Simulation summary

| Crystal | Symmetry | Method | Result | experiment |
|---|---|---|---|---|
| monoclinic Mn$_2$Tl$_3$Se$_4$ | No. 15 | r2SCAN+rVV10 | energy above the hull (EAH) 41 meV per atom; atomisation energy per atom 3.36 eV atom⁻¹; total DOS at the Fermi energy 0.24 per eV per atom; Sommerfeld constant without mass enhancement 5.13 mJ/(mol K²); density ρ 6.87 g/cc; formation energy with SOC -0.565 eV atom⁻¹ | - |
| Ti2Pt4Cu3 | C2/m | DFT (r2SCAN) | energy above the hull (EAH) 58 meV per atom; atomisation energy per atom 5.54 eV atom⁻¹; total DOS at the Fermi energy 0.47 per eV per atom; Sommerfeld constant without mass enhancement 9.99 mJ/(mol K²); density ρ 14.06 g/cc; formation energy with SOC -0.659 eV atom⁻¹ | - |
| hexagonal InMgSm | No. 189 | DFT (r2SCAN) | energy above the hull (EAH) 0.0 meV per atom; total DOS at the Fermi energy 0.13 per eV per atom; Sommerfeld constant without mass enhancement 0.90 mJ/(mol K²); density ρ 6.08 g/cc | - |
| Sc6PTe3S2 | C2/m | DFT (r2SCAN) | energy above the hull (EAH) 38 meV per atom; atomisation energy per atom 5.03 eV atom⁻¹; total DOS at the Fermi energy 0.41 per eV per atom; Sommerfeld constant without mass enhancement 11.5 mJ/(mol K²); density ρ 4.81 g/cc; formation energy with SOC -1.669 eV atom⁻¹ | - |
| Sr3Pt | Cmcm | r2SCAN+rVV10 | energy above the hull (EAH) 21 meV per atom; atomisation energy per atom 3.50 eV atom⁻¹; total DOS at the Fermi energy 0.42 per eV per atom; Sommerfeld constant without mass enhancement 4.00 mJ/(mol K²); density ρ 5.08 g/cc; formation energy with SOC -0.482 eV atom⁻¹ | - |
| monoclinic Sn$_2$RhSr$_2$ | No. 12 | DFT (r2SCAN) | energy above the hull (EAH) 37 meV per atom; atomisation energy per atom 3.81 eV atom⁻¹; total DOS at the Fermi energy 0.51 per eV per atom; Sommerfeld constant without mass enhancement 6.05 mJ/(mol K²); density ρ 5.96 g/cc; formation energy with SOC -0.702 eV atom⁻¹ | - |
| orthorhombic Zn$_3$AuSc | No. 44 | DFT (r2SCAN) | energy above the hull (EAH) 68 meV per atom; atomisation energy per atom 2.74 eV atom⁻¹; total DOS at the Fermi energy 0.35 per eV per atom; Sommerfeld constant without mass enhancement 4.10 mJ/(mol K²); density ρ 8.82 g/cc; formation energy with SOC -0.385 eV atom⁻¹ | - |
| tetragonal CuZrP$_2$ | No. 129 | DFT (r2SCAN) | energy above the hull (EAH) 41 meV per atom; atomisation energy per atom 4.94 eV atom⁻¹; total DOS at the Fermi energy 0.34 per eV per atom; Sommerfeld constant without mass enhancement 3.20 mJ/(mol K²); density ρ 5.97 g/cc | - |
| cubic Zn$_3$Ni$_{20}$B$_6$ | No. 225 | DFT (r2SCAN) | energy above the hull (EAH) 0.0 meV per atom; atomisation energy per atom 4.91 eV atom⁻¹; total DOS at the Fermi energy 0.46 per eV per atom; Sommerfeld constant without mass enhancement 31.3 mJ/(mol K²); density ρ 8.49 g/cc | - |
| FePdSi | P4/nmm | DFT (r2SCAN) | energy above the hull (EAH) 85 meV per atom; atomisation energy per atom 4.85 eV atom⁻¹; total DOS at the Fermi energy 0.23 per eV per atom; Sommerfeld constant without mass enhancement 1.65 mJ/(mol K²); density ρ 8.11 g/cc | - |
| monoclinic SnGa$_2$La$_8$ | No. 12 | DFT (r2SCAN) | energy above the hull (EAH) 46 meV per atom; atomisation energy per atom 4.11 eV atom⁻¹; total DOS at the Fermi energy 0.84 per eV per atom; Sommerfeld constant without mass enhancement 21.8 mJ/(mol K²); density ρ 6.63 g/cc; formation energy with SOC -0.440 eV atom⁻¹ | - |
| La2AsICl | P3m1, No. 156 | r2SCAN+rVV10 | energy above the hull (EAH) 7 meV per atom; atomisation energy per atom 4.92 eV atom⁻¹; total DOS at the Fermi energy 0.35 per eV per atom; Sommerfeld constant without mass enhancement 4.10 mJ/(mol K²); density ρ 5.21 g/cc; formation energy with SOC -2.055 eV atom⁻¹ | - |
| orthorhombic Hg·NH$_3$ | No. 39 | r2SCAN+rVV10 | energy above the hull (EAH) 45 meV per atom; atomisation energy per atom 2.76 eV atom⁻¹; total DOS at the Fermi energy 0.05 per eV per atom; Sommerfeld constant without mass enhancement 0.60 mJ/(mol K²); density ρ 6.34 g/cc; formation energy with SOC -0.238 eV atom⁻¹ | - |
| hexagonal IrZr$_3$Y$_3$Te$_2$ | No. 189 | DFT (r2SCAN) | energy above the hull (EAH) 70 meV per atom; atomisation energy per atom 5.48 eV atom⁻¹; total DOS at the Fermi energy 0.79 per eV per atom; Sommerfeld constant without mass enhancement 16.65 mJ/(mol K²); density ρ 7.45 g/cc; formation energy with SOC -0.910 eV atom⁻¹ | - |
| tetragonal Ga$_4$AgSc$_5$ | No. 123 | DFT (r2SCAN) | energy above the hull (EAH) 48 meV per atom; atomisation energy per atom 4.00 eV atom⁻¹; total DOS at the Fermi energy 0.61 per eV per atom; Sommerfeld constant without mass enhancement 14.3 mJ/(mol K²); density ρ 5.37 g/cc | - |
| BaPt2Si2 | C2/m | DFT (r2SCAN) | energy above the hull (EAH) 101 meV per atom; atomisation energy per atom 5.48 eV atom⁻¹; total DOS at the Fermi energy 0.28 per eV per atom; Sommerfeld constant without mass enhancement 3.25 mJ/(mol K²); density ρ 8.63 g/cc; formation energy with SOC -0.913 eV atom⁻¹ | - |
| Rb5IrO6 | C2/m | DFT (r2SCAN) | energy above the hull (EAH) 1 meV per atom; atomisation energy per atom 3.61 eV atom⁻¹; total DOS at the Fermi energy 0.59 per eV per atom; Sommerfeld constant without mass enhancement 16.8 mJ/(mol K²); density ρ 5.23 g/cc; formation energy with SOC -1.293 eV atom⁻¹ | - |
| tetragonal Pd$_2$SrGeSb | No. 129 | DFT (r2SCAN) | energy above the hull (EAH) 2 meV per atom; atomisation energy per atom 4.06 eV atom⁻¹; total DOS at the Fermi energy 0.49 per eV per atom; Sommerfeld constant without mass enhancement 5.75 mJ/(mol K²); density ρ 7.63 g/cc; formation energy with SOC -0.775 eV atom⁻¹ | - |
| LaW2Si2C | P4/mmm | DFT (r2SCAN) | energy above the hull (EAH) 0.0 meV per atom; atomisation energy per atom 6.56 eV atom⁻¹; total DOS at the Fermi energy 0.38 per eV per atom; Sommerfeld constant without mass enhancement 5.34 mJ/(mol K²); density ρ 9.72 g/cc; formation energy with SOC -0.412 eV atom⁻¹ | - |
| tetragonal In$_7$CuBa$_2$ | No. 115 | DFT (r2SCAN) | energy above the hull (EAH) 59 meV per atom; atomisation energy per atom 2.90 eV atom⁻¹; total DOS at the Fermi energy 0.31 per eV per atom; Sommerfeld constant without mass enhancement 7.4 mJ/(mol K²); density ρ 6.63 g/cc | - |
| KZrS2 | R-3m | DFT (r2SCAN) | energy above the hull (EAH) 2 meV per atom; atomisation energy per atom 4.87 eV atom⁻¹; total DOS at the Fermi energy 0.41 per eV per atom; Sommerfeld constant without mass enhancement 3.84 mJ/(mol K²); density ρ 3.59 g/cc | - |
| orthorhombic RuW$_3$Ta$_4$ | No. 47 | DFT (r2SCAN) | energy above the hull (EAH) 4 meV per atom; atomisation energy per atom 7.98 eV atom⁻¹; total DOS at the Fermi energy 0.40 per eV per atom; Sommerfeld constant without mass enhancement 7.60 mJ/(mol K²); density ρ 17.3 g/cc; formation energy with SOC -0.232 eV atom⁻¹ | - |
| monoclinic CrAg$_3$Br$_2$Cl$_6$ | No. 12 | r2SCAN+U | energy above the hull (EAH) 47 meV per atom; total DOS at the Fermi energy 0.36 per eV per atom; Sommerfeld constant without mass enhancement 10.1 mJ/(mol K²); density ρ 4.34 g/cc | - |
| CaPd3 | R-3m | DFT (r2SCAN) | energy above the hull (EAH) 0.0 meV per atom; atomisation energy per atom 4.17 eV atom⁻¹; total DOS at the Fermi energy 0.74 per eV per atom; Sommerfeld constant without mass enhancement 7.00 mJ/(mol K²); density ρ 8.16 g/cc | - |
| tetragonal PdCo$_2$Nb$_2$Ti$_5$ | No. 127 | DFT (r2SCAN) | energy above the hull (EAH) 119 meV per atom; atomisation energy per atom 5.16 eV atom⁻¹; total DOS at the Fermi energy 0.77 per eV per atom; Sommerfeld constant without mass enhancement 18.1 mJ/(mol K²); density ρ 6.83 g/cc | - |
| rhombohedral Ti$_2$SbS | No. 160 | DFT (r2SCAN) | energy above the hull (EAH) 112 meV per atom; atomisation energy per atom 4.71 eV atom⁻¹; total DOS at the Fermi energy 0.65 per eV per atom; Sommerfeld constant without mass enhancement 6.12 mJ/(mol K²); density ρ 5.83 g/cc; formation energy with SOC -0.997 eV atom⁻¹ | - |
| hexagonal Bi$_2$ZnLa$_6$ | No. 189 | r2SCAN+rVV10 | energy above the hull (EAH) 18 meV per atom; atomisation energy per atom 4.25 eV atom⁻¹; total DOS at the Fermi energy 0.57 per eV per atom; Sommerfeld constant without mass enhancement 12.06 mJ/(mol K²); density ρ 7.24 g/cc; formation energy with SOC -0.669 eV atom⁻¹ | - |
| SrRhGe2Si | I4mm | DFT (r2SCAN) | energy above the hull (EAH) 88 meV per atom; atomisation energy per atom 4.53 eV atom⁻¹; total DOS at the Fermi energy 0.34 per eV per atom; Sommerfeld constant without mass enhancement 4.00 mJ/(mol K²); density ρ 6.22 g/cc | - |
| tetragonal Rh$_4$La$_2$Ge$_3$P | No. 115 | DFT (r2SCAN) | energy above the hull (EAH) 25 meV per atom; atomisation energy per atom 5.48 eV atom⁻¹; total DOS at the Fermi energy 0.45 per eV per atom; Sommerfeld constant without mass enhancement 10.6 mJ/(mol K²); density ρ 8.52 g/cc | - |
| hexagonal TaPbSe$_2$ | No. 187 | DFT (r2SCAN) | energy above the hull (EAH) 0.0 meV per atom; atomisation energy per atom 4.72 eV atom⁻¹; total DOS at the Fermi energy 0.44 per eV per atom; Sommerfeld constant without mass enhancement 4.16 mJ/(mol K²); density ρ 9.25 g/cc; formation energy with SOC -0.755 eV atom⁻¹ | Sommerfeld coefficient 5.96 mJ/(mol K²) (from the heat capacity, on a single crystal) |
| MgZrAuZn | F-43m | DFT (r2SCAN) | energy above the hull (EAH) 29 meV per atom; atomisation energy per atom 3.54 eV atom⁻¹; total DOS at the Fermi energy 0.39 per eV per atom; Sommerfeld constant without mass enhancement 3.68 mJ/(mol K²); density ρ 8.67 g/cc; formation energy with SOC -0.483 eV atom⁻¹ | - |
| monoclinic AuRh$_2$Ca$_8$ | No. 8 | DFT (r2SCAN) | energy above the hull (EAH) 62 meV per atom; atomisation energy per atom 3.15 eV atom⁻¹; total DOS at the Fermi energy 0.51 per eV per atom; Sommerfeld constant without mass enhancement 13.3 mJ/(mol K²); density ρ 3.63 g/cc; formation energy with SOC -0.339 eV atom⁻¹ | - |